crystal & space group & functional & result & experiment \\
\hline
dicalcium silicide (Ca2Si) & Fm$\bar{3}$m, no. 225 & PET-OMAD-S (machine-learned potential) & lowest optical phonon at the zone centre (negative if imaginary) 186.7 cm⁻¹; mean linear thermal expansion coefficient at 300 K 18.21 10⁻⁶/K; mean Grüneisen parameter at 300 K 1.618; heat capacity at constant pressure at 300 K 72.42 J/(mol K); entropy at 298.15 K 97.47 J/(mol K) & - \\
matlockite-type BaFBr & - & PBEsol & lowest optical phonon at the zone centre (negative if imaginary) 73.30 cm⁻¹; mean linear thermal expansion coefficient at 300 K 22.45 10⁻⁶/K; mean Grüneisen parameter at 300 K 1.801; heat capacity at constant pressure at 300 K 74.25 J/(mol K); entropy at 298.15 K 118.56 J/(mol K) & - \\
MoSi$_{3}$C$_{4}$ & P3m1, no. 156 & PBEsol & lowest optical phonon at the zone centre (negative if imaginary) 113.1 cm⁻¹; mean linear thermal expansion coefficient at 300 K 2.020 10⁻⁶/K; mean Grüneisen parameter at 300 K 0.578; heat capacity at constant pressure at 300 K 123.92 J/(mol K); entropy at 298.15 K 103.84 J/(mol K) & - \\
defect chalcopyrite zinc aluminum selenide (ZnAl2Se4) & - & PBEsol & lowest optical phonon at the zone centre (negative if imaginary) 79.66 cm⁻¹; mean linear thermal expansion coefficient at 300 K 7.637 10⁻⁶/K; mean Grüneisen parameter at 300 K 0.609; heat capacity at constant pressure at 300 K 160.37 J/(mol K); entropy at 298.15 K 231.21 J/(mol K) & - \\
LiCu2Ge & Fm-3m & PBEsol & lowest optical phonon at the zone centre (negative if imaginary) 127.5 cm⁻¹; mean linear thermal expansion coefficient at 300 K 20.73 10⁻⁶/K; mean Grüneisen parameter at 300 K 2.114; heat capacity at constant pressure at 300 K 94.48 J/(mol K); entropy at 298.15 K 128.48 J/(mol K) & - \\
B$_{3}$As$_{2}$Sb & I$\bar{4}$m2, no. 119 & PBEsol & lowest optical phonon at the zone centre (negative if imaginary) 132.2 cm⁻¹; mean linear thermal expansion coefficient at 300 K 4.317 10⁻⁶/K; thermal expansion coefficient across the c axis at 300 K 4.249 10⁻⁶/K; thermal expansion coefficient along the c axis at 300 K 4.454 10⁻⁶/K; mean Grüneisen parameter at 300 K 0.832; heat capacity at constant pressure at 300 K 107.04 J/(mol K) & - \\
niobium arsenide (NbAs) & I4$_{1}$md, no. 109 & PET-OMAD-S (machine-learned potential) & lowest optical phonon at the zone centre (negative if imaginary) 139.0 cm⁻¹; mean linear thermal expansion coefficient at 300 K 7.719 10⁻⁶/K; mean Grüneisen parameter at 300 K 1.589; heat capacity at constant pressure at 300 K 46.60 J/(mol K); entropy at 298.15 K 57.28 J/(mol K) & heat capacity 46.08 J/(mol K) (Weyl semimetal phase, single crystal, 300 K, thermal relaxation calorimetry) \\
scandium aluminum nitride Sc$_{2}$AlN$_{3}$ & I4/mmm, no. 139 & PBEsol & lowest optical phonon at the zone centre (negative if imaginary) 133.6 cm⁻¹; mean linear thermal expansion coefficient at 300 K 10.53 10⁻⁶/K; thermal expansion coefficient across the c axis at 300 K 13.70 10⁻⁶/K; thermal expansion coefficient along the c axis at 300 K 4.178 10⁻⁶/K; mean Grüneisen parameter at 300 K 2.310; heat capacity at constant pressure at 300 K 113.94 J/(mol K) & - \\
MgSiS$_{3}$ & R$\bar{3}$, no. 148 & PET-OMAD-S (machine-learned potential) & lowest optical phonon at the zone centre (negative if imaginary) 149.6 cm⁻¹; mean linear thermal expansion coefficient at 300 K 9.855 10⁻⁶/K; mean Grüneisen parameter at 300 K 1.228; heat capacity at constant pressure at 300 K 108.50 J/(mol K); entropy at 298.15 K 111.80 J/(mol K) & - \\
VCoSi & F-43m & PET-OMAD-S (machine-learned potential) & lowest optical phonon at the zone centre (negative if imaginary) 314.7 cm⁻¹; mean linear thermal expansion coefficient at 300 K 6.057 10⁻⁶/K; mean Grüneisen parameter at 300 K 1.311; heat capacity at constant pressure at 300 K 63.93 J/(mol K); entropy at 298.15 K 60.60 J/(mol K) & - \\
antiperovskite Ti3InC & Pm-3m & PET-OMAD-S (machine-learned potential) & lowest optical phonon at the zone centre (negative if imaginary) 163.4 cm⁻¹; mean linear thermal expansion coefficient at 300 K 7.500 10⁻⁶/K; mean Grüneisen parameter at 300 K 1.403; heat capacity at constant pressure at 300 K 105.90 J/(mol K); entropy at 298.15 K 121.60 J/(mol K) & - \\
α-Pd$_{3}$Nb & - & PET-OMAD-S (machine-learned potential) & lowest optical phonon at the zone centre (negative if imaginary) 146.2 cm⁻¹; mean linear thermal expansion coefficient at 300 K 10.71 10⁻⁶/K; thermal expansion coefficient across the c axis at 300 K 9.801 10⁻⁶/K; thermal expansion coefficient along the c axis at 300 K 12.52 10⁻⁶/K; mean Grüneisen parameter at 300 K 2.538; heat capacity at constant pressure at 300 K 97.56 J/(mol K) & - \\
AlBAs2 & R3m & PET-OMAD-S (machine-learned potential) & lowest optical phonon at the zone centre (negative if imaginary) 82.13 cm⁻¹; mean linear thermal expansion coefficient at 300 K 4.909 10⁻⁶/K; thermal expansion coefficient across the c axis at 300 K 9.231 10⁻⁶/K; thermal expansion coefficient along the c axis at 300 K -3.736 10⁻⁶/K; mean Grüneisen parameter at 300 K 0.660; heat capacity at constant pressure at 300 K 82.28 J/(mol K) & - \\
InGaP2 & P3m1 & PBEsol & lowest optical phonon at the zone centre (negative if imaginary) 60.08 cm⁻¹; mean linear thermal expansion coefficient at 300 K 4.621 10⁻⁶/K; thermal expansion coefficient across the c axis at 300 K 4.819 10⁻⁶/K; thermal expansion coefficient along the c axis at 300 K 4.226 10⁻⁶/K; mean Grüneisen parameter at 300 K 0.618; heat capacity at constant pressure at 300 K 89.40 J/(mol K) & - \\
WNbSi4 & P4/mmm & PET-OMAD-S (machine-learned potential) & lowest optical phonon at the zone centre (negative if imaginary) 141.8 cm⁻¹; mean linear thermal expansion coefficient at 300 K 7.881 10⁻⁶/K; thermal expansion coefficient across the c axis at 300 K 7.875 10⁻⁶/K; thermal expansion coefficient along the c axis at 300 K 7.895 10⁻⁶/K; mean Grüneisen parameter at 300 K 1.673; heat capacity at constant pressure at 300 K 132.60 J/(mol K) & - \\
YAuPb & F-43m & PBEsol & lowest optical phonon at the zone centre (negative if imaginary) 115.3 cm⁻¹; mean linear thermal expansion coefficient at 300 K 11.40 10⁻⁶/K; mean Grüneisen parameter at 300 K 1.756; heat capacity at constant pressure at 300 K 74.49 J/(mol K); entropy at 298.15 K 131.22 J/(mol K) & - \\